First-principles data

Calculations on intermetallic Sc2RuPtGa4 [#38] with r²SCAN yield a formation energy of -0.75 eV per atom.
Calculations on CuMn(CO3)2 [C2/m] with spin-polarised G₀W₀@HSE06 yield a margin from the conduction edge up to the lowest empty d level by G0W0 from HSE06 of 0.00 eV.
Calculations on Li4UO5 [I4/m] with r²SCAN + SOC yield a valence spin splitting of 0.00 meV, a valence spin splitting coefficient α of 0.00 eV Å, a conduction spin splitting of 0.00 meV and a conduction spin splitting coefficient α of 0.00 eV Å.
With HSE, we obtain for substitutional fluorine on the oxygen site neighboring a titanium vacancy defect in anatase titanium dioxide [#141] (remark: the host may rearrange around F_O–v_Ti(0); the host may rearrange around v_Ti(0)) a binding energy (positive if they attract) (between neutral defects) of 2.14 eV.
With M06, we obtain for the sodium hafnium nitride NaHf2N3 [#164] (-0.5% biaxial strain in the (0001) plane) a computed smallest direct gap of 4.537 eV.
Calculations on substitutional boron on the silicon site in CdSiAs2 (cadmium silicon arsenide) [#115] (1 in 8) with r²SCAN yield a substitution energy of 1.22 eV.
Calculations on Li2NiO2 [Immm] with r²SCAN+U yield a highest polar longitudinal frequency of 741 cm-1.
Calculations on CoSe2 (cobalt diselenide) [#12] (at 6 GPa) with HISS yield a computed band gap of 0.00 eV. As measured, CoSe2 (Pa-3) at ambient pressure has a band gap of 0 eV (a metal, no gap).
With LDA (VWN), we obtain for ordered In0.6Al0.4P [#160] a mean electron effective mass of 0.10 electron masses.
Calculations on O vacancy in SrO2 [C2/c] (in equilibrium with the phases into which the crystal would decompose) with r²SCAN with HSE06 band edges (remark: further charges may be stable; From another starting structure this defect rearranged the whole cell, so a lower form exists, its energies are upper limits, and its levels may be wrong) yield a formation energy with Fermi level in mid gap of 0.43 eV.
With r²SCAN, we obtain for intermetallic Pd6PtAg [#225] a unscreened plasma energy of free electrons of 6.00 eV, a plasmonic quality −ε1/ε2 at 633 nm of 0.91, a sunlight absorbed by an opaque piece of 24 %, a daylight through a 10 nm film of 25 % and a mean interband ε2 from 800 to 2500 nm of 43.
Calculations on Ge3Te4S2 [Fdd2] with r²SCAN yield a formation energy of -0.14 eV per atom.
Calculations on Mo2S3 (molybdenum sesquisulfide) [#11] with r²SCAN yield an elastic constant (C11) of 176 GPa, an elastic constant (C12) of 51.1 GPa, an elastic constant (C13) of 67.9 GPa, an elastic constant (C22) of 223 GPa, an elastic constant (C23) of 70.5 GPa and an elastic constant (C33) of 181 GPa.
With r²SCAN+rVV10, we obtain for the (100) surface plane of sodium copper telluride NaCuTe [#216] a surface energy of 0.28 J/m².
Calculations on intermetallic La3Pd8Ga3 [#12] with r²SCAN yield a permittivity at 633 nm (ε1) of -3.7 and a permittivity at 633 nm (ε2) of 16.
Calculations on ordered BeTe0.75S0.25 [#115] with r²SCAN+rVV10 yield a bulk modulus of 68 GPa.
Calculations on a Cd contact to SiGe(110) with r²SCAN yield an interface energy of 0.73 J/m².
Calculations on CaRu4Si2 [Cmmm] with r²SCAN yield a states at the Fermi level per eV per atom of its element (Ca 3d) of 0.091, a states at the Fermi level per eV per atom of its element (Ru 4d) of 0.45 and a states at the Fermi level per eV per atom of its element (Si 3p) of 0.10.
Calculations on intermetallic BaCu7Zn5 [#44] with r²SCAN yield a nearest neighbours (Zn–Zn) of 2.41 Å, a nearest neighbours (Cu–Cu) of 2.47 Å, a nearest neighbours (Cu–Zn) of 2.53 Å and a nearest neighbours (Ba–Cu) of 3.20 Å.
With HSE, we obtain for the cobalt scandium oxide CoSc2O4 [#227] a sizes of the largest moments within atomic spheres (Co) of 2.58 μB.
Calculations on the thallium copper mercury sulfide TlCuHgS2 [#13] with r²SCAN+rVV10 yield a field gradient Vzz (S) of 6.78 ×10²¹ V/m², a field gradient's asymmetry (S) of 0.39, a quadrupole coupling size (S) of 11.4 MHz and a highest NQR line (S) of 5.83 MHz.
With r²SCAN, we obtain for FrRbK2OBr2 [I4mm] a lowest optical phonon at the zone centre (negative if imaginary) of 32.99 cm⁻¹, a mean electronic relative permittivity of 2.719 and a long-wavelength refractive index (mean over directions) of 1.649.
Calculations on GeIrO5Sr [#15] with r²SCAN yield an energy above hull of 57 meV/atom, a cohesive energy of 5.25 eV/atom, a density of 7.01 g/cm³ and a formation energy with spin-orbit coupling of -1.892 eV/atom.
With DFT-LDA, we obtain for GeBr3 [R-3] a volume of 31.3 Å³ per atom.